Compound & Symmetry & Case & Theory & Remark & Result & lab value \\
\hline
Ba5Al2As6 & Pbam & - & r²SCAN+rVV10 & - & energy above the convex hull 66 meV/atom; cohesive energy 4.01 eV atom⁻¹; theoretical density 4.95 g cm⁻³ & - \\
MoHgO4 & C2/c, no. 15 & +2.4% (100) biaxial strain & r²SCAN+SOC & - & volume per atom 14.2 Å³/atom & unstrained MoHgO4 (C2/c): volume = 13.58 Å³/atom (diffraction) \\
a-Ta16Hf14.7O69.3 & - & - & r²SCAN+rVV10 & a learned potential made the glass & high-frequency dielectric constant 4.34; static dielectric constant κ 20.4 & - \\
Zn3FeSc4 & P4/mmm, no. 123 & - & r2SCAN meta-GGA & - & theoretical density 4.97 g cm⁻³ & - \\
Pb2Sn4Se5Te & P3m1 & - & DFT-LDA & - & volume per atom 26.9 Å³/atom & - \\
C19H16BrP & P21, no. 4 & - & r²SCAN+rVV10 & - & E_form 0.01 eV atom⁻¹ & - \\
Rh3Sc5 & P63/mcm, no. 193 & - & r2SCAN meta-GGA & - & interband contribution to ε2 at 0.5 eV 64; interband contribution to ε2 at 0.75 eV 59; interband contribution to ε2 at 1 eV 46; interband contribution to ε2 at 1.25 eV 33; interband contribution to ε2 at 1.5 eV 26; interband contribution to ε2 at 2 eV 17 & - \\
Au3Pd4Cr2 & C2/m, no. 12 & - & r2SCAN meta-GGA & metallic, and in good metals electrons carry most of the heat & bulk/shear modulus ratio 2.95; longitudinal speed of sound 4.16 km/s; transverse sound velocity 2.01 km/s; mean acoustic wave velocity 2.26 km/s; θD 268 K; glass limit of κ_lat 0.73 W/(m·K) & - \\
PdPtRhTa & I-4m2, no. 119 & - & r2SCAN meta-GGA & - & (ρλ)_ab 12.77 10⁻¹⁶ Ω m²; bulk resistivity × MFP, c direction 10.54 10⁻¹⁶ Ω m² & - \\
HgPb2CdS3Se & Pm, no. 6 & - & DFT (PBEsol) & - & directionally averaged hole effective mass (harmonic mean) 0.732 m₀ & - \\
CdBa2Se3 & Pnma, no. 62 & - & r²SCAN+rVV10 & - & Ba 5p electron count per atom (filled states) 6.0; normalized first moment of the occupied Ba 5p projected density of states about the VBM -12.32 eV; Cd 4d electron count per atom (filled states) 10; normalized first moment of the occupied Cd 4d projected density of states about the VBM -7.96 eV; Se 4p electron count per atom (filled states) 5.3; normalized first moment of the occupied Se 4p projected density of states about the VBM -1.39 eV & - \\
Sn2WO5 & P21/c & (100) surface, ending in O over Sn, from the bulk band edges & r²SCAN+rVV10 & - & surface electron affinity (EA) 3.64 eV & - \\
BeSe & P4/nmm & +0.5% uniaxial strain along [100] & DFT-LDA & - & lowest zone-center optical phonon frequency (negative if imaginary) 130.9 cm^-1 & - \\
CsSbF6 & R-3m & - & r2SCAN meta-GGA & - & main component Vzz of the EFG tensor at Cs 4.62 ×10²¹ V/m²; asymmetry parameter η of the Cs EFG tensor 0.00; Cs quadrupolar coupling constant CQ (absolute value) 0.383 MHz; position of the highest-frequency peak in the cesium NQR spectrum 0.082 MHz; main component Vzz of the EFG tensor at Sb -1.41 ×10²¹ V/m²; asymmetry parameter η of the Sb EFG tensor 0.00 & - \\
Ta2WSi3C6 & P3m1 & - & optB86b-vdW & - & E_form 0.03 eV atom⁻¹ & - \\
Al2Rh3Zr & P4/mmm, no. 123 & - & r2SCAN meta-GGA & - & stiffness matrix element C11 341 GPa; stiffness matrix element C12 102 GPa; stiffness matrix element C13 147 GPa; stiffness matrix element C33 320 GPa; stiffness matrix element C44 85.3 GPa; stiffness matrix element C66 80.3 GPa & - \\
Ag2LaSrGe2 & P-3m1, no. 164 & - & r2SCAN meta-GGA & - & resistivity ρ at 300 K 56.0 uOhm cm & - \\
La4PdGa3 & Pmm2 & - & r2SCAN meta-GGA & - & bulk modulus under hydrostatic loading 53.4 GPa & - \\
Ba2MgAg4Sn3 & P-4m2 & - & r2SCAN meta-GGA & - & electronic density of states N(EF) with SO coupling 0.40 per eV per atom & - \\
Pt8Zn & I4/mmm & - & r2SCAN meta-GGA & - & stiffness matrix element C11 375 GPa; stiffness matrix element C12 177 GPa; stiffness matrix element C13 221 GPa; stiffness matrix element C33 331 GPa; stiffness matrix element C44 97.0 GPa; stiffness matrix element C66 58.5 GPa & - \\
Rh3Ge2 & P-3m1 & - & DFT (PBEsol) & without LO-TO splitting & top zone-centre optical mode 267 cm^-1 & - \\
CrFeN2 & I-42d, no. 122 & - & r2SCAN meta-GGA & - & ρλ product along the least favorable axis 31.6 ×10⁻¹⁶ Ω m²; charge-current spin polarization Pj -100 % & - \\
Zn15Li17N16 & Cmm2, no. 35 & - & r2SCAN meta-GGA & - & volume per atom 9.6 Å³/atom & - \\
ZnCr3S6O24 & R3, no. 146 & (10-11) surface, top layer O (out of SO), then Zn, O, S (out of SO) and O & r2SCAN meta-GGA & - & work function 7.83 eV & - \\